Calculated properties

Task: estimate the r2SCAN meta-GGA result for TaNbVW (space group F-43m).
Answer: color coordinate L* 78, CIE 1976 a* coordinate 0.00, CIE b* 1 and colour coordinate C* (CIELAB) 1

Q: What does HSE06 hybrid DFT give for AgInSn2 (space group P4/mmm) (remark: without LO-TO splitting)?
A: The maximum zone-center phonon frequency (no LO-TO splitting) is 104 cm^-1.

Task: estimate the HSE06 hybrid DFT result for the (100) face of SrMg2Ir2 (space group I4/mmm) (10.9 Å film).
Answer: calculated band gap Eg 0.00 eV

Q: What does r2SCAN+U give for CaV4O9 (space group P4/n) (at 300 K)?
A: The lattice thermal conductivity along the a axis is 10 W m-1 K-1, the phonon thermal conductivity along b is 10 W m-1 K-1 and the lattice thermal conductivity along the c axis is 4.4 W m-1 K-1.

Task: estimate the r2SCAN+rVV10 result for Cr(111) deposited on GeSb2Te4(0001) (remark: this method failed a lab check: work of separation).
Answer: ideal work of separation (W_sep) 1.95 J/m²

Q: What does HSE06 with spin–orbit coupling give for electrons in LiSr2SiO4F (space group P21/m)?
A: The thermoelectric power (TEP) at room temperature with doping of 1e+18 per cubic centimetre is -396 μV K⁻¹, the thermoelectric power (TEP) at room temperature with doping of 1e+19 per cubic centimetre is -206 μV K⁻¹ and the thermoelectric power (TEP) at room temperature with doping of 1e+20 per cubic centimetre is -65 μV K⁻¹.

Q: What does SevenNet-0+D3(BJ) (machine-learned potential) give for GaSeBr (space group P21/m) (on the lattice of GaSeCl) (remark: doubtful: it relaxed to a cell whose proportions differ from the given one's by over 8%)?
A: The wavenumber of the lowest-lying optical phonon at the Brillouin zone centre (negative if imaginary) is 45.85 cm^-1.

Q: What does r2SCAN+U give for MnSiO3 clinopyroxene?
A: The V/N is 11.5 Å^3/atom.
Experiment gives it a volume of 11.39 Å³/atom (diffraction).

Task: estimate the r2SCAN+rVV10 result for Pr2GeBrCl (space group P3m1).
Answer: mh (∥ ab) 0.79 m_e and mh* along c 11 m_e

Task: estimate the r2SCAN meta-GGA result for MgCr2Ir3 (space group P4/mmm).
Answer: volume-normalised absorption cross-section of a small spherical particle in water over 400–700 nm 11 μm²/μm³ and volume-normalised absorption cross-section of a small spherical particle in water over 700–1350 nm 3.1 μm²/μm³

Task: estimate the r2SCAN meta-GGA result for In5Ga4 (space group C2/m).
Answer: stiffness matrix element C44 2.4 GPa, stiffness matrix element C55 4.7 GPa, stiffness matrix element C66 14.1 GPa, stiffness matrix element C15 -0.4 GPa, stiffness matrix element C25 -2.5 GPa and stiffness matrix element C35 -0.1 GPa

Task: estimate the vdW-DF3-opt2 result for InSbGeTe4 (space group R3m).
Answer: calculated energy separation between the highest filled and lowest empty states 0.000 eV

Q: What does r2SCAN+rVV10 give for Sr2La4Sb3O2 (space group I4/mmm)?
A: The volume-normalised absorption cross-section of a small spherical particle in water over 400–700 nm is 9.7 μm²/μm³ and the volume-normalised absorption cross-section of a small spherical particle in water over 700–1350 nm is 11 μm²/μm³.

Task: estimate the r2SCAN+U result for FeTaMoO6 (space group P42nm).
Answer: absolute local spin moment on Fe including SOC 3.39 μB and absolute local spin moment on Mo including SOC 0.57 μB

Task: estimate the r2SCAN+rVV10 result for PtSi(100) deposited on Bi4Te3(10-11) (remark: this method failed a lab check: work of separation).
Answer: ideal work of separation (W_sep) 1.22 J/m²

Q: What does r2SCAN with HSE06 band edges give for an Al-on-Mg antisite defect in La3MgAlS7 (space group P63) (in the growth that favours it most) (remark: further charges may be stable)?
A: The midgap formation energy is -0.36 eV.